First-principles data

MACE-MPA-0 (machine-learned potential) run on Z phase (CrTaN), ε_biax = +0.5% in the (100) plane finished: energy relative to the unstrained cell = 0.740 meV/atom, mean in-plane stress, positive in tension = 2.129 GPa
PBEsol run on Cs3NbSeTe3 (R3m) finished: static dielectric constant = 8.8
EAM (force field) run on Al8PdTi2 (P4/mmm, no. 123) (remark: doubtful: it relaxed to a cell whose proportions differ from the given one's by over 8%) finished: volume = 17.6 Å³/atom
r2SCAN run on Al2Cu2PtIrTi2 (P-4m2, no. 115) finished: lattice constant a = 4.305 Å, lattice constant c = 6.090 Å, density = 9.769 g/cm³, mean distance to the nearest neighbour = 2.629 Å
r2SCAN run on Cu2Pt9Nb (P4/mmm, no. 123) finished: states at the Fermi level per eV per atom of its element (Nb 4d) = 0.99, states at the Fermi level per eV per atom of its element (Pt 5d) = 0.99, states at the Fermi level per eV per atom of its element (Cu 3d) = 0.51
HSE06 run on La5GeSe4 (I4/m, no. 87), neutral vacant La site (next to 1 Ge and 5 Se), 30-atom supercell finished: density of states within about 0.4 eV of the Fermi level = 0.326 states/eV per atom
a hybrid's calculation of manganese's light (HSE06 ΔSCF on r²SCAN+U's structure, scaled to measurement) run on Be2CdCaF8 (I-4, no. 82), ion: Mn2+, site: Ca finished: energy of Mn²⁺'s emission = 2.6 eV
r2SCAN run on Ba3Pb2SnS6 (C2) finished: volume = 30.2 Å³/atom
r2SCAN run on CeRhSi3 (I4mm), (101) surface finished: surface energy = 1.45 J/m2
r²SCAN+rVV10 run on C15H12ClN3O4 (Cc, no. 9) finished: calculated band gap = 2.06 eV
HSE06 run on CaVF5 (C2/c) finished: calculated least direct gap = 3.66 eV
r²SCAN+rVV10 run on C2H10Ga2Ge4N2O12 (P-1, no. 2) finished: shear modulus = 23.8 GPa, Young's modulus = 60.8 GPa, Poisson ratio = 0.28, density = 3.51 g/cm³, hydrostatic bulk modulus = 38.5 GPa, universal anisotropy index = 2.4